Calculated properties

r2SCAN meta-GGA gives Y₆PtSe₂S₃ (space group C2/m) an elastic constant (C11) of 176 GPa, an elastic constant (C12) of 32.6 GPa, an elastic constant (C13) of 37.1 GPa, an elastic constant (C22) of 145 GPa, an elastic constant (C23) of 78.1 GPa and an elastic constant (C33) of 133 GPa.
r²SCAN+rVV10 gives a-HfO₂-La₂O₃-SiO₂ (15.6 mol% La₂O₃ and 15 mol% SiO₂, balance HfO₂) (remark: a learned potential made the glass; this method failed its lab check; its conductivities tend to be low) a Allen-Feldman thermal conductivity (600 K) of 0.839 W/(m K).
Boltzmann equation in r²SCAN+rVV10 predicts that silver indium telluride (AgInTe₂) (space group Pna2₁) (temperature: 300) has a mean lattice thermal conductivity at 300 K by the Boltzmann equation in r2SCAN of 1.23 W/(m K), a lattice thermal conductivity in its worst direction at 300 K by the Boltzmann equation in r2SCAN of 1.16 W/(m K), a ratio of the best direction's lattice thermal conductivity to the worst's at 300 K by the Boltzmann equation in r2SCAN of 1.14, a mean width of the phonons, as a share of their frequency, at 300 K by the Boltzmann equation in r2SCAN of 5.30 % and a share of the lattice thermal conductivity that is tunnelling between modes at 300 K by the Boltzmann equation in r2SCAN of 8.00 %. When AgInTe2 (I-42d) is measured, the thermal conductivity is 2.05 W/(m K) (polycrystal, 295 K, laser flash).
r²SCAN+rVV10 gives barium europium magnesium telluride (BaEuMgTe₃) (space group Cmcm) a plasma frequency of 0.25 eV, a rms Fermi velocity of 1.67 ×10⁵ m/s, a lowest plasma frequency of 0.20 eV, a highest plasma frequency of 0.32 eV and a spin polarisation of current of 98 %.